Calculated properties

formula & symmetry & system & method & remark & result & lab value \\
\hline
Pt6HfSc & R-3m & - & r²SCAN & - & density ρ 18.14 g/cc; E_compound − E_competing phases 28 meV per atom; cohesive energy of the solid 6.68 eV per atom; total DOS at the Fermi energy 0.57 per eV per atom & - \\
BeZnTe2 & Pmn21 & - & r2SCAN+rVV10 shifted to the HSE06 gap & - & refractive index na at 589 nm 2.83; refractive index nb at 589 nm 2.87; refractive index along the c axis at 589 nm 2.85 & - \\
MgY4As4Te & I4/mmm & - & r²SCAN & - & density ρ 5.34 g/cc; E_compound − E_competing phases 51 meV per atom; cohesive energy of the solid 4.81 eV per atom; total DOS at the Fermi energy 0.04 per eV per atom & - \\
Au2LaGe3 & I4/mmm & - & r²SCAN & - & Ge 4s electron count per atom (filled states) 1.5; normalized first moment of the occupied Ge 4s projected density of states about EF -8.86 eV; Ge 4p electron count per atom (filled states) 2.8; normalized first moment of the occupied Ge 4p projected density of states about EF -3.59 eV & - \\
tetragonal cesium pertechnetate & - & - & r²SCAN & - & calculated bandgap energy 4.02 eV & - \\
PrMg(100) on orthorhombic SrZrO3(101), lattice match 2 & - & - & r2SCAN+rVV10 & this method failed a lab check: work of separation & work of separation W_sep 2.12 J/m2 & - \\
Ag2Mg5La & Immm & - & r²SCAN & - & shear modulus of elasticity 18.4 GPa; modulus of elasticity in tension 49.2 GPa; Poisson's coefficient ν 0.33; density ρ 4.19 g/cc; hydrostatic bulk modulus 48.9 GPa; elastic anisotropy index Aᵁ 3.1 & - \\
CdTeSe2 & C2/m & - & r2SCAN+D3(BJ) & - & lowest zone-center optical phonon frequency (negative if imaginary) -54.67 cm⁻¹ & - \\
Cu3Ga3SiSe8 & P-4 & - & r²SCAN & - & E_f -0.56 eV per atom & - \\
AlSrSiH & P3m1 & - & r²SCAN & - & elastic stiffness constant C11 150 GPa; elastic stiffness constant C12 39.7 GPa; elastic stiffness constant C13 22.4 GPa; elastic stiffness constant C33 71.9 GPa; elastic stiffness constant C44 42.7 GPa; elastic stiffness constant C14 -15.2 GPa & - \\
LaOH & R-3m & - & HSE & - & calculated smallest valence-to-conduction band gap at the same k-point 4.817 eV & - \\
SnMgLi2S4 & I-4 & - & HSE & - & calculated bandgap energy 3.62 eV & - \\
2H-WS2 & P63/mmc & W on S's site & r2SCAN+rVV10 with HSE06 band edges & - & number of unpaired electrons (q = +1) 1; number of unpaired electrons (q = -1) 3 & - \\
2H-tin disulfide & P-3m1 & - & revPBE+D3 & - & elastic constant C33 42.4 GPa; elastic constant C44 17.2 GPa; elastic constant C66 49.5 GPa & C33 = 39 GPa (2H (also labelled 1T), trigonal berndtite, single crystal, 295 K, rho*v_L^2 from time-domain Brillouin scattering velocity) \\
CuSbF7 & Imma & - & r²SCAN & - & shear modulus of elasticity 10.9 GPa; modulus of elasticity in tension 27.3 GPa; Poisson's coefficient ν 0.25; density ρ 3.75 g/cc; hydrostatic bulk modulus 9.1 GPa; elastic anisotropy index Aᵁ 5.5 & - \\
AlSr2BaO4F & I4/mcm & - & r²SCAN & - & B0 100 GPa & - \\